Calculated properties

Crystal	Space group	System	experimental value	Method	Remark	Result
trigonal BaSi2	P-3m1	-	-	PBEsol	-	square-wire resistivity ρ (w = 8 nm, T = 300 K) 45.2 μΩ·cm
monoclinic Ag2Mn3O8	#5	-	-	r2SCAN+U	-	magnetic moment 0.54 μB per atom
tetragonal RuO2	#136	-	-	LDA	-	electronic density of states near the Fermi level (within about 0.2 eV) 0.561 states/eV per atom
cubic AsBrCl4	#215	-	-	r2SCAN+D4	-	density 2.41 g cm⁻³; formation energy with respect to competing phases 99 meV/atom
orthorhombic WMoN2	#25	-	-	PBEsol	-	lowest zone-center optical phonon frequency (negative if imaginary) 111.2 1/cm
rhombohedral LiAu3O2	#166	-	-	SevenNet-l3i5 (machine-learned potential)	-	bulk modulus 63 GPa
hexagonal SrRh3Si2	#191	-	-	r2SCAN	-	density 7.51 g cm⁻³; crystal binding energy relative to isolated atoms 5.51 eV atom⁻¹; electronic DOS g(EF) 0.29 per eV per atom
NaTaO3	R3c	(11-20) surface, 8.2 Å film	bulk NaTaO3 (perovskite, Pnma): band gap 4.0 eV (powder, solid-state synthesis at 850 °C)	PBE0@PBE	-	theoretical energy gap 5.41 eV
MgRh2Ge	I4/mmm	-	-	r2SCAN	-	density 9.05 g cm⁻³; formation energy with respect to competing phases 10 meV/atom; crystal binding energy relative to isolated atoms 4.75 eV atom⁻¹; electronic DOS g(EF) 0.34 per eV per atom
hexagonal MoZr3N4	#187	-	-	PET-OMAD-S (machine-learned potential)	-	enthalpy of formation -1.52 eV atom⁻¹
tetragonal CaFeNiAs2	#119	j: 0.6, double counting: fixed, kelvin: 600	-	PBEsol+DMFT at 600 K with J = 0.6 eV and a fixed double counting, paramagnetic	-	DMFT gap in the paramagnetic phase 0.0 eV; m*/m_band (DMFT) 2.0; Sommerfeld constant per formula unit calculated within DMFT 30.4 mJ/(mol K²); maximum single-axis long-lived local moment of the paramagnetic phase from DMFT 1.0 μ_B; largest instantaneous local magnetic moment along one axis from DMFT 1.88 μ_B
rhombohedral NaNCO	#160	+0.75% equibiaxial strain in (0001)	-	PBEsol	without LO-TO splitting	highest optical phonon frequency at Γ 2264 1/cm
tetragonal MgF2	-	+1% uniaxial deformation along [001]	unstrained MgF2 (P42/mnm): band gap 12.4 eV (reflectance)	HSE06	-	theoretical energy gap 9.28 eV
cubic CaYCdIn	#216	-	-	r2SCAN	-	mean atomic volume 26.9 A^3/atom
orthorhombic Lu2CuSi3	#44	-	-	r2SCAN	-	enthalpy of formation -0.68 eV atom⁻¹
rhombohedral CsMgH3	#166	-	-	r2SCAN	-	enthalpy of formation -0.34 eV atom⁻¹
hexagonal TiRuAs	#189	-	-	r2SCAN	-	magnetic moment 0.00 μB per atom
Sr2NH	R-3m	-1.2% uniaxial strain along [11-20]	-	vdW-DF-cx	-	mean atomic volume 19.3 A^3/atom
rhombohedral K2O	#166	-	-	vdW-DF3-opt2	-	theoretical energy gap 1.13 eV
hexagonal KSnAs	#186	-	band gap 0.65 eV (powder, diffuse reflectance)	DD-RSH-CAM with spin-orbit coupling	-	theoretical energy gap 1.03 eV
AlPO4	I-4	at 12 GPa	-	PBEsol	-	lowest zone-center optical phonon frequency (negative if imaginary) 210.2 1/cm; Tr(κL)/3 at 300 K 14.33 W/(m·K); phonon thermal conductivity perpendicular to the c-axis at 300 K 11.54 W/(m·K); c-axis phonon thermal conductivity κph at T = 300 K 19.90 W/(m·K); mean κ_lat of the monoisotopic crystal at T = 300 K 14.34 W/(m·K)
orthorhombic CsNa2Au3S3	#51	-	-	PBEsol	-	mean atomic volume 26.3 A^3/atom
orthorhombic BiPd2AuO6	#65	-	-	r2SCAN+rVV10	-	max. atomic moment 0.33 μ_B; saturation magnetization 0.00 T; absolute value of the spin polarization at EF 0.0 %; energy change from FM to the most stable non-FM ordering -14.4 meV per magnetic atom
hexagonal Ru3Cu	#187	-	-	PBEsol	-	Debye temperature from elastic wave velocities 479.4 K